Within HSE06, CeNi intermetallic (#63) is found to have a volume of 19.9 Å³ per atom.
Within r2SCAN, Sc6CN2 (P-31m) is found to have a shear modulus of 48 GPa and a Young's modulus of 124 GPa.
Zr2Ga (I4/mcm) was studied in r2SCAN-L, where its formation energy equals -0.49 eV per atom. When it is measured, the formation enthalpy is -160.2 kJ/mol, or -0.5535 eV/atom (powder, high-temperature direct synthesis calorimetry).
Within r2SCAN+rVV10, barium zinc sulfide (BaZnS2) (#62) is found to have a bulk over shear modulus of 2.28, a longitudinal sound speed of 4.21 km/s, a transverse sound speed of 2.21 km/s, a mean sound speed of 2.47 km/s, a Debye temperature of 250 K and a minimum lattice thermal conductivity of 0.55 W/(m K).
Within r2SCAN, Ni8Si2P (Immm) is found to have a field gradient Vzz (Si) of -0.33 ×10²¹ V/m², a field gradient's asymmetry (Si) of 0.33, a field gradient Vzz (P) of 2.12 ×10²¹ V/m² and a field gradient's asymmetry (P) of 0.20.
B2O3-II was studied in r2SCAN, where its electron density of states mass equals 0.63 m_e, its effective density of conduction states at 300 K equals 1.3e+19 per cm³, its distance to the next conduction band equals 0.65 eV, its hole mass equals 3.0 m_e, its hole density of states mass equals 7.6 m_e and its effective density of valence states at 300 K equals 5.3e+20 per cm³.
Within PBEsol, Ni2AuZn intermetallic (#123) (at 7.5 GPa) is found to have a volume of 12.2 Å³ per atom.
Within r2SCAN, LuGa3 intermetallic (#221) is found to have a magnetic moment of 0.00 μB per atom.
Within HSE06, the F_O–Mg_Zn complex in wurtzite ZnO is found to have a net spin moment (charge +1) of 0 μB.
Within r2SCAN+U+rVV10 and HSE06, CrO(OH) (R3m) is found to have an electronic permittivity of 3.95, an ionic permittivity of 5.02, a refractive index of 1.99, a birefringence of 0.148, a reflectance below the gap of 0.109 and an electronic polarisability of 4.07 Å³ per formula unit. In experiments on CrO(OH) (phase not stated), the refractive index is 1.975 (at 589 nm, along c).
Within r2SCAN+U, zinc iron rhodium oxide (ZnFeRhO4) (#74) is found to have a bulk modulus of 193 GPa.
Within r2SCAN+U+rVV10, sodium lead manganese chloride (NaPbMnCl6) (#5) is found to have a field gradient Vzz (Na) of 0.31 ×10²¹ V/m², a field gradient's asymmetry (Na) of 0.35, a quadrupole coupling size (Na) of 0.779 MHz, a highest NQR line (Na) of 0.398 MHz, a field gradient Vzz (Pb) of 14.5 ×10²¹ V/m² and a field gradient's asymmetry (Pb) of 0.05.
SrCa3Cu (P21/m) was studied in r2SCAN, where its shear modulus equals 6.7 GPa, its Young's modulus equals 17.6 GPa, its Poisson ratio equals 0.32, its density equals 2.32 g/cm³, its hydrostatic bulk modulus equals 15.8 GPa and its universal anisotropy index equals 2.0.
hafnium aluminum boride (Hf3Al2B4) (#155) (-0.8% uniaxial strain along [1-100]) was studied in BEEF-vdW, where its volume equals 12.4 Å³ per atom.
Ca3RhCu3 intermetallic (#12) was studied in r2SCAN, where its field gradient Vzz (Rh) equals -3.18 ×10²¹ V/m² and its field gradient's asymmetry (Rh) equals 0.46.
Within HSE06, the Hf_Al–V_La complex in rhombohedral perovskite LaAlO3 is found to have a binding energy (positive if they attract) (Hf_Al(+1) + v_La(-2) → Hf_Al–v_La(-1)) of 0.70 eV and a binding energy (positive if they attract) (Hf_Al(+1) + v_La(-3) → Hf_Al–v_La(-2)) of 0.78 eV.
Within LAK, Fr2RbBiH3F3 (#42) (remark: doubtful: it includes the strain energy of another functional's geometry) is found to have an energy of mixing from Fr2RbBiF6 and Fr2RbBiH6 in the Fm-3m structure of 4.681 meV/atom.
Within r2SCAN, manganese cobalt phosphide (MnCoP2) (#26) is found to have a plasma frequency of 1.49 eV, a rms Fermi velocity of 1.67 ×10⁵ m/s, a resistivity times mean free path of 40.9 ×10⁻¹⁶ Ω m², a lowest plasma frequency of 1.22 eV, a highest plasma frequency of 1.67 eV and a resistivity times mean free path along best axis of 32.7 ×10⁻¹⁶ Ω m².
Within r2SCAN, lanthanum molybdenum nitride (LaMoN3) (#62) (no spin) is found to have a volume of 13.1 Å³ per atom.
Within r2SCAN+U, KNiP3O9 (#146) (at 300 K) is found to have a cubic forces at classical thermal displacements percent of harmonic of 13, a four phonon percent of heat carrying phonons scattering of 10 and a tunnelling percent of conductivity of 7.
Within r2SCAN, Pd2Pt9Cu (P4/mmm) is found to have a computed band gap of 0.00 eV.
magnesium tantalum niobium oxide (MgTaNbO6) (#18) was studied in r2SCAN, where its elastic constant (C44) equals 75.6 GPa, its elastic constant (C55) equals 85.9 GPa and its elastic constant (C66) equals 100 GPa.
Within r2SCAN, Ba2Au3InAl4 (P-4m2) is found to have a nearest neighbours (Au–Al) of 2.64 Å, a nearest neighbours (In–Al) of 2.78 Å and a nearest neighbours (Ba–Al) of 3.49 Å.
Within r2SCAN, yttrium arsenide (Y3As2) (#166) is found to have a computed band gap of 0.00 eV.